First-principles data

With PET-OMAD-S (machine-learned potential), we obtain for NbO (Pm-3m, #221) (at 6 GPa) a lowest optical phonon at the zone centre (negative if imaginary) of 148.8 cm⁻¹, a mean linear thermal expansion coefficient at 300 K of 5.080 10⁻⁶/K, a mean Grüneisen parameter at 300 K of 1.453, a heat capacity at constant pressure at 300 K of 40.42 J/(mol K) and an entropy at 298.15 K of 41.60 J/(mol K). Measurements on NbO (Pm-3m) at ambient pressure find a linear thermal expansion coefficient of 4.8 10⁻⁶/K (295 to 1123 K, quoted in a table), a heat capacity of 9.86 cal/(mol K) (298 K) and a standard entropy of 48.1 J/(mol K) (298 K).

Calculations on HgZnS2 (P3m1, #156) with GGA-PBEsol yield a lowest optical phonon at the zone centre (negative if imaginary) of 36.91 cm⁻¹, a mean linear thermal expansion coefficient at 300 K of 4.278 10⁻⁶/K, a thermal expansion coefficient across the c axis at 300 K of 5.401 10⁻⁶/K, a thermal expansion coefficient along the c axis at 300 K of 2.030 10⁻⁶/K, a mean Grüneisen parameter at 300 K of 0.487 and a heat capacity at constant pressure at 300 K of 92.44 J/(mol K).

With GGA-PBEsol, we obtain for alpha-KHF2 (I4/mcm, #140) (at 4 GPa) a lowest optical phonon at the zone centre (negative if imaginary) of 93.37 cm⁻¹, a mean linear thermal expansion coefficient at 300 K of 24.52 10⁻⁶/K, a mean Grüneisen parameter at 300 K of 1.521, a heat capacity at constant pressure at 300 K of 71.04 J/(mol K) and an entropy at 298.15 K of 90.20 J/(mol K). Experimentally, KHF2 (tetragonal, I4/mcm) at ambient pressure has a heat capacity of 76.82 J/(mol K) (298 K) and a standard entropy of 104.2 J/(mol K) (298 K).

With GGA-PBEsol, we obtain for SrGaSiH (P3m1, #156) a lowest optical phonon at the zone centre (negative if imaginary) of 130.8 cm⁻¹, a mean linear thermal expansion coefficient at 300 K of 13.44 10⁻⁶/K, a thermal expansion coefficient across the c axis at 300 K of 8.728 10⁻⁶/K, a thermal expansion coefficient along the c axis at 300 K of 22.85 10⁻⁶/K, a mean Grüneisen parameter at 300 K of 1.188 and a heat capacity at constant pressure at 300 K of 76.00 J/(mol K).